First-principles data

| Crystal | Space group | Case | measured | Functional | Remark | Result |
|---|---|---|---|---|---|---|
| LiScMg2 | Fm-3m | - | - | r2SCAN meta-GGA | - | ρ_calc 1.89 g/cm3; ΔE vs. competing phases 108 meV per atom; energy of cohesion 2.20 eV/atom; density of states at the Fermi energy 0.72 per eV per atom |
| AcTeSe | #129 | - | - | r2SCAN+rVV10 | - | ΔE vs. competing phases 4 meV per atom; density of states at the Fermi energy 0.17 per eV per atom |
| intermetallic YCo | #166 | - | - | r2SCAN meta-GGA | - | computed VBM–CBM gap 0.00 eV |
| YAlO3 (yttrium aluminum oxide) | #140 | - | - | DFT (PBE) | - | softest optical mode frequency at q = 0 (negative if unstable) -175.2 cm^-1 |
| Tl4SnS4 (thallium tin sulfide) | #114 | - | Tl4SnS4 (P21/c): band gap 2.0 eV | HSE06 hybrid DFT | - | computed direct gap Eg^dir 1.82 eV |
| SbO(PO4) | #15 | - | - | r2SCAN+rVV10 | - | net spin moment 0.00 Bohr magnetons per atom |
| PdPt2S3 (palladium platinum sulfide) | #131 | - | - | HSEsol | - | mean atomic volume 18.2 A^3/atom |
| ordered KI0.75Cl0.25 | #221 | - | - | DFT (PBE) | - | mean atomic volume 43.4 A^3/atom |
| YRhP | Pnma | - | - | DFT (PBE) | - | ρ_calc 7.14 g/cm3; ΔE vs. competing phases 19 meV per atom; energy of cohesion 5.73 eV/atom; density of states at the Fermi energy 0.59 per eV per atom |
| Al2PSb | R3m | - | - | HSE06 hybrid DFT | - | computed Eg^dir 1.103 eV |
| Sr2MgP2 | Cmc21 | - | - | LAK | - | ρ_calc 3.19 g/cm3 |
| InGaSe3 (indium gallium selenide) | #160 | 2D sheet, number of layers: 2 | - | PBE+D4 | - | energy of cleavage 0.43 J/m² |
| LiIr | Pm-3m | - | - | DFT (PBE) | - | ρ_calc 13.64 g/cm3; energy of cohesion 4.31 eV/atom; density of states at the Fermi energy 0.94 per eV per atom |
| PtS2 (platinum sulfide) | #164 | 2D sheet, layer number N = 1 | - | r2SCAN+rVV10 | doubtful: it includes the strain energy of another functional's geometry | energy of cleavage 0.28 J/m² |
| InAl2As3 (indium aluminum arsenide) | #156 | - | - | r2SCAN meta-GGA | - | mean atomic volume 24.6 A^3/atom |
| Na2Te2O7 | #74 | - | - | r2SCAN+rVV10 | - | ρ_calc 5.06 g/cm3; ΔE vs. competing phases -52 meV per atom; energy of cohesion 3.91 eV/atom |
| intermetallic TaMo2 | #139 | - | - | PET-MAD-S 1.6 (machine-learned potential) | - | softest optical mode frequency at q = 0 (negative if unstable) 142.4 cm^-1 |
| ZnSe (zinc selenide) | - | -1.5% biaxial strain parallel to (001) | - | PET-MAD-S 1.6 (machine-learned potential) | - | energy relative to the unstrained structure 2.532 meV per atom; direction-averaged in-plane stress σip (positive for tension) -1.242 GPa |
| Si, doped with 10^19.2 cm⁻³ Ga, grown at 1100 °C | - | - | - | HSE (25% exact exchange in Si, 33% in Ge) defect energies in mass action | - | log10 of the hole concentration in cm⁻³ 19.20; solid solubility as log10(atoms/cm³) 19.90; dopant supersaturation -0.336 eV |
| Yb3Ag11 | Amm2 | - | - | r2SCAN meta-GGA | - | enthalpy of formation -0.19 eV/atom |
| YTeCl | #59 | - | - | r2SCAN+D4 | - | enthalpy of formation -2.10 eV/atom |
| BiSbSe3 | #160 | 2D sheet, layer number N = 1 | - | PET-OMAD-S+D3(BJ) (machine-learned potential) | - | energy of cleavage 0.67 J/m² |
| Sc2CO | P63/mmc | - | - | r2SCAN meta-GGA | - | net spin moment 0.00 Bohr magnetons per atom |
| CdTe (cadmium telluride) | - | - | volume 34.01 Å³/atom (diffraction) | PET-OMAD-S (machine-learned potential) | - | mean atomic volume 34.3 A^3/atom |
| Y2Fe2ZnSi3 | Amm2 | - | - | r2SCAN meta-GGA | - | bulk modulus B0 110 GPa |
| intermetallic Ti3W3Al2 | #155 | - | - | r2SCAN meta-GGA | - | softest optical mode frequency at q = 0 (negative if unstable) 74.36 cm^-1 |
| CdHgZnTe3 (cadmium mercury zinc telluride) | #44 | - | - | PET-OMat-S (machine-learned potential) | - | softest optical mode frequency at q = 0 (negative if unstable) 26.51 cm^-1 |
| MoRh2B2 (molybdenum rhodium boride) | #144 | - | - | r2SCAN meta-GGA | - | net spin moment 0.00 Bohr magnetons per atom |
| AlSb (aluminum antimonide) | - | - | Poisson's ratio 0.33 (zincblende), longitudinal speed of sound 4.91 km/s, transverse speed of sound 2.84 km/s, Debye temperature 292 K (referred to 0 K) | DFT (PBEsol) | - | ν (Hill average) 0.273; longitudinal sound velocity vl (polycrystalline) 4.681 km s⁻¹; transverse elastic wave velocity in the polycrystal 2.614 km s⁻¹; Debye temperature from elastic wave velocities 280.9 K |
| K2Mn3FeSb4 (potassium manganese iron antimonide) | #67 | - | - | r2SCAN meta-GGA | - | ρ_calc 4.75 g/cm3; energy of cohesion 2.96 eV/atom; density of states at the Fermi energy 0.35 per eV per atom |
| HfTiN2 | P4/mmm | - | - | revPBE | doubtful: it includes the strain energy of another functional's geometry | energy of mixing ΔE_mix (reference states: TiN and HfN, both in space group Fm-3m) 22.21 meV per atom |
| K3CrTe2 (potassium chromium telluride) | #72 | - | - | r2SCAN+rVV10 | - | ρ_calc 3.32 g/cm3; energy of cohesion 2.76 eV/atom |